Computed values

We ran GGA-PBEsol on tetragonal platinum(II) sulfide (pressure: 16 GPa) (remark: without LO-TO splitting) and found that its top optical phonon is 535 cm-1.
We ran r2SCAN meta-GGA on L10 titanium aluminide (pressure: 20 GPa) (remark: without LO-TO splitting) and found that its top optical phonon is 390 cm-1.
When aluminum antimonide (AlSb) is calculated with PET-OMAD-S (machine-learned potential) (remark: without LO-TO splitting), the top optical phonon is 309 cm-1. In experiments on AlSb (F-43m), the highest zone-centre phonon is 319 cm⁻¹ (infrared reststrahlen reflectivity).
We ran GGA-PBEsol on ordered In₀.₅Sc₀.₅N (space group P4̄m2) (with the lattice vectors of InGaN₂) (remark: without LO-TO splitting) and found that its top optical phonon is 681 cm-1.